YNiGaGe2 [Cmmm], (001) surface, ending in YGe over NiGaGe
functional: r²SCAN
vacuum work function: 3.75 eV

AlPGeS [P3m1]
functional: vdW-DF3-opt1
lowest q = 0 optical phonon frequency ν$_{opt}$ (minus sign if imaginary): 78.22 1/cm

Al5P2As3 [C2], (100) surface, 4.4 Å film
functional: HSE
computed energy band gap: 0.50 eV

Ag$_{2}$ZnBi [P4/mmm]
functional: r²SCAN
Im ε$_{inter}$ at ħω = 3 eV: 8.8
Im ε$_{inter}$ at ħω = 5 eV: 3.9

CaIrCuGe$_{2}$ [I$\bar{4}$m2]
functional: r²SCAN
Drude plasma energy ħΩ_p: 4.97 eV
root-mean-square Fermi velocity: 6.52 ×10⁵ m/s
ρ$_{0}$ × λ: 13.5 ×10⁻¹⁶ Ω m²
minimum plasma frequency: 4.87 eV
plasma frequency along the direction where it is highest: 5.01 eV
product of bulk resistivity and mean free path (ρ$_{0λ}$) along the optimal axis: 12.9 ×10⁻¹⁶ Ω m²

InGa$_{3}$Sb$_{4}$ [R3m]
functional: GGA-PBEsol
remark: without LO-TO splitting
highest Γ-point phonon frequency: 212 1/cm

Ca3Ir [Cmcm]
functional: r2SCAN+rVV10
exfoliation energy normalised by in-plane area: 56.3 meV/Å^2
E$_{exfol}$/atom: 267 meV atom⁻¹
single-layer electronic density of states at the Fermi energy: 0.47 per eV per atom
monolayer WF: 3.04 eV
single-layer thickness (outermost atoms, center to center): 4.11 Å

rock salt tantalum monocarbide [Fm$\bar{3}$m], under uniaxial strain of +1.5% in the [110] direction
functional: r²SCAN
mean density of states in a window of roughly ±0.2 eV centred on E$_{F}$: 0.303 states/eV per atom
⟨v$_{F}$⟩: 9.853 10⁵ m/s
polarization-averaged intraband plasma energy: 8.386 eV
bulk resistivity × MFP, directional mean: 7.055 10⁻¹⁶ Ω m²
energy relative to the unstrained structure: 3.465 meV atom⁻¹
axial stress under uniaxial loading (tensile positive): 6.936 GPa
measured: unstrained TaC (Fm-3m): plasma energy 7.9 eV (fit to optical phase data)

orthorhombic perovskite yttrium scandate, at a temperature of 600 K
functional: r²SCAN
lattice thermal conductivity κ$_{L}$: 2.1 W/mK
lattice thermal conductivity without isotope scattering: 2.1 W/mK
lattice thermal conductivity κ$_{L}$ for 100 nm grains: 1.9 W/mK
lattice component of thermal diffusivity: 0.65 mm²/s
ρc_v: 3.17 MJ/(m³ K)
anharmonic phonon line width in % of frequency (heat-capacity-weighted average): 7.6

LaAsO [P21/m]
functional: r²SCAN
modulus of rigidity (G): 21.1 GPa
Young's modulus: 54.9 GPa
Poisson's ratio: 0.30
volumetric mass density: 6.14 g/cc
bulk modulus B: 24.6 GPa
universal anisotropy: 13

ErBi$_{2}$O$_{4}$Cl [P4/mmm]
functional: HSE
remark: 4f levels left out
computed direct gap E$_{g}$^dir: 2.79 eV
computed band-gap energy (incl. SOC): 2.29 eV
computed lowest direct energy gap with spin–orbit effects: 2.64 eV

YSc$_{3}$Se$_{6}$ [P2$_{1}$/m], Mg replacing Y (MgY)
functional: DD-RSH-CAM
(0/1-) acceptor level above the valence band: 0.03 eV
(0/1-) acceptor level below the conduction band: 1.29 eV

Cu$_{2}$CrCl$_{6}$ [P$\bar{1}$]
functional: HSE
computed direct gap E$_{g}$^dir: 0.06 eV

SrCaAg$_{2}$As$_{2}$ [P$\bar{3}$m1], at a temperature of 300 K
functional: r²SCAN
lattice thermal conductivity κ$_{L}$ in the a direction: 1.8 W/mK
κ$_{L}$ along b: 1.8 W/mK
lattice part of the thermal conductivity along c: 1.1 W/mK

K$_{2}$Ce(PO$_{4}$)$_{2}$ [I4$_{1}$/amd]
functional: vdW-DF3-opt2
average volume per atom: 16.1 Å³ per atom
measured: volume 15.86 Å³/atom (diffraction)

body-centered cubic Ta(110)/trigonal Ge$_{2}$Sb$_{2}$Te$_{5}$(0001) stack
functional: r2SCAN+rVV10
remark: this method failed a lab check: work of separation
interface separation energy: 2.49 J/m²

La8P3Se5 [R-3m]
functional: r2SCAN+rVV10
Drude plasma energy ħΩ_p: 3.38 eV
root-mean-square Fermi velocity: 5.45 ×10⁵ m/s
ρ$_{0}$ × λ: 25.0 ×10⁻¹⁶ Ω m²
minimum plasma frequency: 3.09 eV
plasma frequency along the direction where it is highest: 3.51 eV
product of bulk resistivity and mean free path (ρ$_{0λ}$) along the optimal axis: 23.4 ×10⁻¹⁶ Ω m²

Y2PtAg [Fm-3m]
functional: r²SCAN
bare intraband plasma frequency ħω_p: 5.22 eV
ħω of the lowest plasmon: 11.34 eV
localised surface plasmon Q factor (−ε$_{1}$/ε$_{2}$) for 633 nm light: 1.1
opaque-surface solar absorptance α$_{sol}$: 38 %
luminous transmittance T$_{lum}$ for a 10 nm thin film: 62 %
mean imaginary part of the interband dielectric function from 800 to 2500 nm: 29

film of Cu$_{2}$Sb on AlGaN$_{2}$(000$\bar{1}$)
functional: r²SCAN
γ$_{int}$: 1.82 J/m²

Ca$_{2}$Au$_{3}$InAl$_{4}$ [P$\bar{4}$m2]
functional: r²SCAN
V$_{zz}$ at the Ca nucleus: 1.51 ×10²¹ V/m²
calcium electric field gradient (EFG) asymmetry parameter: 0.14
Ca quadrupolar coupling magnitude: 1.49 MHz
highest Ca NQR frequency: 0.319 MHz
V$_{zz}$ at the In nucleus: -10.0 ×10²¹ V/m²
indium electric field gradient (EFG) asymmetry parameter: 0.00

Ni$_{5}$Zn$_{2}$Ge [I4/mmm]
functional: r²SCAN
shortest Ni–Ge bond length: 2.46 Å
minimum Ni–Ni interatomic distance: 2.46 Å
shortest Ni–Zn bond length: 2.48 Å

RuBrCl6 [C2/c]
functional: r2SCAN+rVV10
formation energy relative to the convex hull: 42 meV atom⁻¹
cohesive energy: 2.52 eV per atom
volumetric mass density: 2.96 g/cc

RaSrPb2O6 [Pmc21]
functional: r²SCAN
formation energy relative to the convex hull: 20 meV atom⁻¹
cohesive energy: 4.47 eV per atom
volumetric mass density: 8.76 g/cc
formation energy per atom including spin-orbit coupling: -1.820 eV per atom

CaLaCoCu [Amm2]
functional: r²SCAN
E$_{form}$: 0.06 eV per atom

film of a-AlLaO$_{3}$ on GaN
functional: r2SCAN with hybrid band edges
remark: a learned potential made the glass; this method failed a lab check: barrier for electrons
electron tunneling barrier: 2.092 eV

NaZn2AlSe3S [Cm]
functional: r²SCAN
E$_{form}$: -1.03 eV per atom

Hf$_{2}$FeAg [P4/mmm]
functional: r²SCAN
d ln μ/d ln V of the magnetic moment μ: 2.16
bulk modulus B: 127 GPa

InGaS$_{2}$Se [Cm], +2.25% biaxial strain parallel to (001)
functional: r2SCAN+SOC
energy relative to the unstrained structure: 4.901 meV atom⁻¹
average of the two in-plane principal stresses (tension taken as positive): 1.344 GPa

Mn$_{5}$Os [Amm2]
functional: GGA-PBEsol
mean density of states in a window of roughly ±0.2 eV centred on E$_{F}$: 1.200 states/eV per atom

Ca$_{4}$Al$_{2}$Si$_{2}$O$_{11}$ [C2], Ti replacing Al (TiAl)
functional: HSE
remark: further charges may be stable
(1+/0) donor level above the valence band: 3.86 eV
(1+/0) donor level below the conduction band: 2.71 eV
(0/1-) acceptor level above the valence band: 5.53 eV
(0/1-) acceptor level below the conduction band: 1.04 eV
(1-/3-) transition level above the valence band: 6.20 eV
(1-/3-) transition level below the conduction band: 0.37 eV

La$_{3}$Ir$_{4}$Zn$_{4}$ [Immm]
functional: r²SCAN
minimum Ir–Ir interatomic distance: 2.60 Å
shortest Ir–Zn bond length: 2.60 Å
shortest La–Ir bond length: 3.03 Å

CaRh$_{3}$B$_{2}$ [P6/mmm], at a temperature of 600 K
functional: r²SCAN
cutoff frequency for 50% of the phonon heat transport: 126 1/cm
cutoff frequency for 90% of the phonon heat transport: 217 1/cm